## LaLiO$_2$ in #194
GGA-PBEsol results
volume: 17.5 Å³/atom

## CaRhIrGe$_2$ in #119
r²SCAN results
volume: 17.9 Å³/atom

## Sr$_3$Au$_2$O$_4$ in #62
r²SCAN results
volume: 18.7 Å³/atom

## C$_{11}$H$_{12}$O$_5$ in #9
r²SCAN+rVV10 results
volume: 8.7 Å³/atom

## Zr$_3$Co$_2$Ru in #123
r²SCAN results
volume: 16.8 Å³/atom

## SrGe(PO$_4$)$_2$ in #12
r²SCAN results
volume: 12.2 Å³/atom
measured: SrGe(PO4)2 (C2/c): volume 12.17 Å³/atom (293 K, diffraction)

## KBi(CO$_3$)$_2$ in #15
r²SCAN results
volume: 13.9 Å³/atom

## Nb$_3$B$_4$ in #71
r²SCAN results
volume: 10.4 Å³/atom
measured: volume 10.97 Å³/atom (diffraction)

## ordered Mg$_{0.2}$Cd$_{0.8}$Te in #82
r²SCAN results
volume: 34.9 Å³/atom

## Ba$_2$PtH$_4$ in #139
B3PW91 results
volume: 17.6 Å³/atom

## TiWSi4 in F222
GGA-PBEsol results
volume: 13.5 Å³/atom

## Ti2Pt2NiCuAl2 in P-4m2, at 10 GPa
GGA-PBEsol results
volume: 13.3 Å³/atom

## KSbS$_2$ in #15, uniaxial strain ε = +0.75% along [010]
GGA-PBEsol results
volume: 28.8 Å³/atom

## SrLaAgS$_3$ in #62
r²SCAN+rVV10 results
volume: 25.2 Å³/atom

## WPd$_3$In$_2$ in #123
SCAN+rVV10 results
volume: 16.2 Å³/atom

## Sc$_4$N$_3$ in #139
r²SCAN results
volume: 13.1 Å³/atom

## FeInAlF$_6$ in #5
r²SCAN+U results
volume: 15.8 Å³/atom

## fergusonite LuTaO$_4$ in #15, uniaxial strain ε = -0.5% along [001]
optPBE-vdW results
volume: 12.2 Å³/atom
measured: unstrained LuTaO4 (P2/c): volume 11.92 Å³/atom (diffraction)

## YAg$_3$OCl$_4$ in #129
r²SCAN results
volume: 20.4 Å³/atom

## Ca$_2$ScAg$_4$Ge$_3$ in #115
SCAN+rVV10 results
volume: 20.5 Å³/atom

## HfZr3Mo2Si4 in Amm2, -1% biaxial strain in the (001) plane
HSE results
volume: 16.6 Å³/atom

## C$_2$H$_5$CuINS in #159
r²SCAN+rVV10 results
volume: 14.2 Å³/atom
measured: volume 14.87 Å³/atom (296 K, diffraction)

## Bi$_2$Sb$_4$O$_8$BrCl in #139
SG4 results
volume: 16.2 Å³/atom

## Cs$_3$InCr$_2$Cl$_9$ in #164
r²SCAN+U+rVV10 results
volume: 26.9 Å³/atom

## Ta$_3$W$_2$Mo in #35
HSE results
volume: 16.7 Å³/atom

## W$_2$TiSiC$_4$ in #156, biaxially strained by +2% in the (0001) plane
r²SCAN results
volume: 12.5 Å³/atom

## Tl$_3$AsSe$_3$ in #160, at 0.5 GPa
HSE results
volume: 29.9 Å³/atom
measured: Tl3AsSe3 (R3m) at ambient pressure: volume 28.50 Å³/atom (diffraction)

## YMoSi in #129
GGA-PBEsol results
volume: 18.9 Å³/atom

## Ag$_2$CdSiS$_2$Te$_2$ in #42
GGA-PBEsol results
volume: 25.7 Å³/atom

## 1T-PtS$_2$
GGA-PBEsol results
volume: 17.6 Å³/atom
measured: volume 18.26 Å³/atom (diffraction)

## La6IrPt2N in P21/c
r²SCAN results
volume: 27.1 Å³/atom

## FrRa$_2$Co$_2$F$_9$ in #160
r²SCAN+U results
volume: 16.2 Å³/atom